Researchers measured LiV3Te2O12 (P-1, 36 atoms per cell, 120 K, diffraction) and found that its unit cell volume is 461.8 Å³, or 12.83 Å³ per atom.
When Zr2Al (C7, P63/mmc, Z = 2) is measured, the unit cell volume is 122.2 Å³, or 20.36 Å³ per atom.
When CaMoO4 (scheelite, tetragonal, I41/a, Z = 4, powder XRD) is measured, the unit cell volume is 312.8 Å³, or 13.03 Å³ per atom.
Researchers measured SrFe4As12 (filled skutterudite, Im-3, Z = 2) and found that its unit cell volume is 582.4 Å³, or 17.13 Å³ per atom.
Researchers measured Lu6WO12 (R-3, hexagonal axes, Z = 3) and found that its unit cell volume is 732.6 Å³, or 12.85 Å³ per atom.
Researchers measured Na4Cu2S3 (tetragonal, I41/a, 144 atoms per cell) and found that its unit cell volume is 3285 Å³, or 22.81 Å³ per atom.
When BaCo4P4O18 (Pnma, Z = 4, 293 K, diffraction) is measured, the unit cell volume is 1462 Å³, or 13.53 Å³ per atom.
Researchers measured Mn(BiTe2)2 (R-3m, hexagonal axes, 21 atoms per cell, powder X-ray diffraction refinement) and found that its unit cell volume is 664.8 Å³, or 31.66 Å³ per atom.
When HfSiIr (Pnma, Z = 4, polycrystal, powder X-ray diffraction) is measured, the unit cell volume is 187.6 Å³, or 15.64 Å³ per atom.
When La2C3 (D5c, I-43d, 40 atoms per cell) is measured, the unit cell volume is 685.2 Å³, or 17.13 Å³ per atom.
Researchers measured LiCu2P2 (I4/mmm, Z = 2, diffraction) and found that its unit cell volume is 144.3 Å³, or 14.43 Å³ per atom.
Researchers measured Zr3V3O (Fd-3m, Z = 16, diffraction) and found that its unit cell volume is 1803 Å³, or 16.09 Å³ per atom.